First-principles data

Crystal; Space group; measured; Theory; Average volume per atom [A^3/atom]
rhombohedral ordered Ge₀.₈Sn₀.₂Se₀.₄Te₀.₆; R-3m, no. 166; -; PET-OMat-S (machine-learned potential); 26.3
monoclinic CuAs₇PS₇Br; P2₁/c, no. 14; volume 25.70 Å³/atom (123 K, diffraction); r2SCAN+rVV10; 25.9